When the Ga2AsN(010) surface [Cm] (5.3 Å film) is calculated with GGA-PBE, the surface electron affinity (EA) is 4.11 eV.
We ran GGA-PBE on a (001) thin film of TiRuSi (about 7 Å thick (on the ordered crystal's own axes), with Pt for the outermost Si) and found that its calculated energy band gap is 0.00 eV.
When fcc Al (-0.5% biaxial strain in the (110) plane) is calculated with GGA-PBEsol (remark: doubtful: the k-mesh, or the interpolation on it, may be too coarse), the mass density is 2.779 g/cm³, the mean NN distance is 2.824 Å, the shortest center-to-vertex distance in the Al coordination polyhedron is 2.824 Å, the largest Al–ligand distance in the first coordination shell is 2.860 Å and the strain perpendicular to the (110) plane is 0.755 %. Experiment gives unstrained Al (cubic, Fm-3m) a density of 2.7 g/cm³ (293 K).
When a 2D sheet of ordered In0.75Ga0.25Se [Cm] (1 layer) is calculated with PBE+D3(BJ), the cleavage energy is 0.30 J/m^2.
We ran r²SCAN on RbBF4 [P2_13] (no spin) and found that its mass density is 2.83 g/cm³ and its cohesive energy Ec is 4.97 eV per atom.
We ran r²SCAN on LaMgAlS4 [Ama2] and found that its mass density is 3.30 g/cm³, its decomposition energy (negative if stable) is 20 meV atom⁻¹ and its cohesive energy Ec is 4.85 eV per atom.
We ran r²SCAN on AcIn3 [P6_3/mmc] and found that its mass density is 8.12 g/cm³, its cohesive energy Ec is 3.24 eV per atom and its DOS(EF) is 0.30 per eV per atom.
When NaInO2 [R-3m] is calculated with revPBE+D3(BJ), the calculated lowest direct bandgap is 1.083 eV. Experimentally, NaInO2 (rhombohedral delafossite, R-3m) has a band gap of 3.9 eV (powder, diffuse reflectance spectroscopy).
We ran GGA-PBE on Ti3Re3Si2P [P-62m] and found that its net magnetic moment μ is 0.00 μB/atom.
When wulfenite (PbMoO4) is calculated with r²SCAN, the formation enthalpy is -1.97 eV per atom. Experiment gives it a formation enthalpy of -1052 kJ/mol (solution calorimetry).
We ran r2SCAN+rVV10 on Li2Sr4Mg6N7 [P3m1] and found that its calculated electronic band gap of an unsupported layer is 0.00 eV.
We ran r2SCAN+rVV10 on the RaUO4(11-26) surface [R-3m] and found that its surface formation energy is 0.79 J/m^2.